Measured properties

- FeH (ε' (dhcp), P63/mmc, 8 atoms per cell, 90 K, neutron diffraction Rietveld): volume of the conventional unit cell (experimental) 55 Å³
- FeS (P4/nmm, 4 atoms per cell, powder X-ray diffraction): volume of the conventional unit cell (experimental) 68 Å³
- KSmS2 (R-3m, hexagonal axes, Z = 3, 293 K, diffraction): volume of the conventional unit cell (experimental) 321 Å³
- CuHo3GeS7 (hexagonal, P63, Z = 2): volume of the conventional unit cell (experimental) 478 Å³
- LiBO2 (P21/c, 16 atoms per cell, diffraction): volume of the conventional unit cell (experimental) 148 Å³
- C10H8Cl2CuI2N2 (P-1, 25 atoms per cell, 120 K, diffraction): volume of the conventional unit cell (experimental) 342 Å³
- Ba3NiSb2O9 (P63mc, Z = 2, diffraction): volume of the conventional unit cell (experimental) 425 Å³
- TaSe2 (P63/mmc, Z = 2, powder X-ray diffraction): volume of the conventional unit cell (experimental) 130 Å³
- Ca6FeN5 (P63/mcm, Z = 2): volume of the conventional unit cell (experimental) 415 Å³
- SrScCuS3 (Cmcm, 24 atoms per cell, powder X-ray diffraction): volume of the conventional unit cell (experimental) 480 Å³
- LiH3CO3 (Pna21, 32 atoms per cell, single crystal, 110 K, high-resolution single-crystal X-ray diffraction): volume of the conventional unit cell (experimental) 309 Å³
- KCu4As2 (CaCu4P2 type, R-3m, hexagonal axes, Z = 3): volume of the conventional unit cell (experimental) 382 Å³
- BaLa2CoS5 (I4/mcm, Z = 4, diffraction): volume of the conventional unit cell (experimental) 850 Å³
- Sb2Te2Se (alloy, R-3m, hexagonal axes, 15 atoms per cell, powder XRD): volume of the conventional unit cell (experimental) 454 Å³
- NaGaGe2O6 (C2/c, Z = 4, 293 K, diffraction): volume of the conventional unit cell (experimental) 458 Å³
- Gd2Ni7 (Gd2Co7 type, R-3m, hexagonal axes, 54 atoms per cell): volume of the conventional unit cell (experimental) 775 Å³
- PbSe (NaCl (B1) type, Fm-3m, 8 atoms per cell, X-ray analysis): volume of the conventional unit cell (experimental) 230 Å³